Computed values

Compound  Space group  Case  Theory  Result  expt.
HfZr3C4  Pm-3m  -  PET-OMAD-S (machine-learned potential)  mean coefficient of linear thermal expansion at T = 300 K 4.609 ppm/°C; Grüneisen parameter at 300 K 1.244; heat capacity at constant pressure (300 K) 153.28 J/(mol K); entropy at 298.15 K 145.04 J/(mol K)  -
α-aluminum hydride (AlH3)  -  under 1.5 GPa  LDA  lowest Γ-point phonon frequency excluding acoustic modes (imaginary reported as negative) 285.0 cm^-1; mean coefficient of linear thermal expansion at T = 300 K 6.914 ppm/°C; linear thermal expansion coefficient perpendicular to the c axis at 300 K 8.332 ppm/°C; c-axis coefficient of thermal expansion (CTE) at 300 K 4.079 ppm/°C; Grüneisen parameter at 300 K 0.466; heat capacity at constant pressure (300 K) 38.956 J/(mol K)  AlH3 (R-3c) at ambient pressure: heat capacity = 40.2 J/(mol K) (single crystal, 298 K)
zircon-type scandium phosphate (ScPO4)  I41/amd, No. 141  -  PET-OMAD-S (machine-learned potential)  lowest Γ-point phonon frequency excluding acoustic modes (imaginary reported as negative) 121.4 cm^-1; mean coefficient of linear thermal expansion at T = 300 K 5.090 ppm/°C; linear thermal expansion coefficient perpendicular to the c axis at 300 K 4.247 ppm/°C; c-axis coefficient of thermal expansion (CTE) at 300 K 6.774 ppm/°C; Grüneisen parameter at 300 K 0.888; heat capacity at constant pressure (300 K) 99.00 J/(mol K)  linear thermal expansion coefficient = 5.5 10⁻⁶/K (zircon, 293 to 1473 K, average over axes, high-temperature XRD), linear thermal expansion coefficient = 8.4 10⁻⁶/K (zircon, along c, 293 to 1473 K, high-temperature XRD), heat capacity = 93.05 J/(mol K) (298 K)
SrMgPd  P4/nmm, No. 129  -  r2SCAN, harmonic  upper-to-lower edge frequency ratio of the lowest phonon band gap (r2SCAN, 1 if no gap) 1.2; zero-point energy (ZPE) calculated with r2SCAN 24.5 meV atom⁻¹; vibrational contribution to the entropy at 298 K using the r²SCAN functional 120.6 J/(mol K)  -
CsCl-type LiAg  -  -  PBEsol, harmonic  ratio of upper to lower edge frequency of the lowest phonon band gap (PBEsol, 1 if no gap) 3.1; E_ZPE from PBEsol phonons 39.0 meV atom⁻¹; phonon entropy at 298 K calculated with the PBEsol functional 68.0 J/(mol K); harmonic lattice specific heat at 298 K computed with the PBEsol functional 44.4 J/(mol K)  -
Ti2CN  P4/mmm, No. 123  -  PBEsol  mean coefficient of linear thermal expansion at T = 300 K 6.154 ppm/°C; Grüneisen parameter at 300 K 1.729; heat capacity at constant pressure (300 K) 71.20 J/(mol K); entropy at 298.15 K 52.40 J/(mol K)  TiC0.5N0.5 (alloy, Fm-3m): linear thermal expansion coefficient = 8.8 10⁻⁶/K (298 to 1273 K, high-temperature powder XRD)
Pa3ZrS4  Pm-3m  -  PBEsol, quasi-harmonic to first order, at constant pressure  PBEsol specific heat at constant pressure at 300 K 188.8 J/(mol K)  -
cubic perovskite strontium molybdate(IV)  -  double counting: following, kelvin: 600  PBEsol+DMFT at 600 K, paramagnetic  computed paramagnetic-phase band gap from dynamical mean-field theory 0.0 eV; correlation-induced mass enhancement calculated with DMFT 1.6; coefficient of the T-linear electronic heat capacity per formula unit in DMFT 7.9 mJ/(mol K²); maximum single-axis long-lived local moment of the paramagnetic phase from DMFT 0.5 μ_B; highest DMFT-calculated instantaneous local moment along the quantization axis 1.78 μ_B  SrMoO3 (Imma): Sommerfeld coefficient = 7.9 mJ/(mol K²) (roughly, from the heat capacity, on single crystals)
TiWN2  P-6m2  -  PET-OMAD-S (machine-learned potential)  entropy at 298.15 K 60.84 J/(mol K)  -
rock-salt CaS  Fm-3m  at 3 GPa  PBEsol  mean coefficient of linear thermal expansion at T = 300 K 10.87 ppm/°C; Grüneisen parameter at 300 K 1.369; heat capacity at constant pressure (300 K) 46.06 J/(mol K); entropy at 298.15 K 53.02 J/(mol K)  CaS (B1, Fm-3m) at ambient pressure: standard entropy = 56.5 J/(mol K) (298 K); CaS (Fm-3m) at ambient pressure: linear thermal expansion coefficient = 13.4 10⁻⁶/K (295 to 723.15 K, high-temperature X-ray powder diffraction), heat capacity = 47.4 J/(mol K) (300 K)
LaRh3B2  P6/mmm  -  PBEsol with the coupling to phonons  Sommerfeld coefficient 12.40 mJ/(mol K²)  Sommerfeld coefficient = 11.82 mJ/(mol K²) (from the heat capacity, on a polycrystal)
Cu3Ni  P-6m2, No. 187  -  PET-OMAD-S (machine-learned potential)  lowest Γ-point phonon frequency excluding acoustic modes (imaginary reported as negative) 80.05 cm^-1; mean coefficient of linear thermal expansion at T = 300 K 14.02 ppm/°C; linear thermal expansion coefficient perpendicular to the c axis at 300 K 12.80 ppm/°C; c-axis coefficient of thermal expansion (CTE) at 300 K 16.44 ppm/°C; Grüneisen parameter at 300 K 2.008; heat capacity at constant pressure (300 K) 95.60 J/(mol K)  -